Simulation summary

Task: estimate the PBEsol result for ordered MgS₀.₅Se₀.₅ (space group #156).
Answer: computed band gap E_g 2.62 eV

Task: estimate the HSEsol result for Rb₂CuAuI₆ (space group #12).
Answer: computed band gap E_g 1.55 eV

Task: estimate the r2SCAN+rVV10 result for antiperovskite Na₃HSe.
Answer: computed band gap E_g 3.60 eV

Task: estimate the GW (G0W0 from PBE) result for AlB₂P₂As (space group #119) (uniaxial strain ∥ [001]: +0.5%).
Answer: computed band gap E_g 1.17 eV

Q: What does GW (G0W0 from PBE) give for zinc-blende ZnSe (space group F-43m) (+1% biaxial strain in the (001) plane)?
A: The computed band gap E_g is 2.29 eV.
In the lab, unstrained ZnSe (zincblende, F-43m) shows a band gap of 2.82 eV (0 K).

Task: estimate the r2SCAN result for OsTcO₄ (space group #4).
Answer: computed band gap E_g 0.17 eV

Task: estimate the DD-r2SCANH with spin-orbit coupling result for CuScS₂ (space group #156).
Answer: computed band gap E_g 1.74 eV
Measurements on it find a band gap of 2.05 eV (powder, diffuse reflection spectroscopy).

Q: What does HSE06 give for Li2CdSiO4 (space group Pmn21)?
A: The computed band gap E_g is 4.58 eV.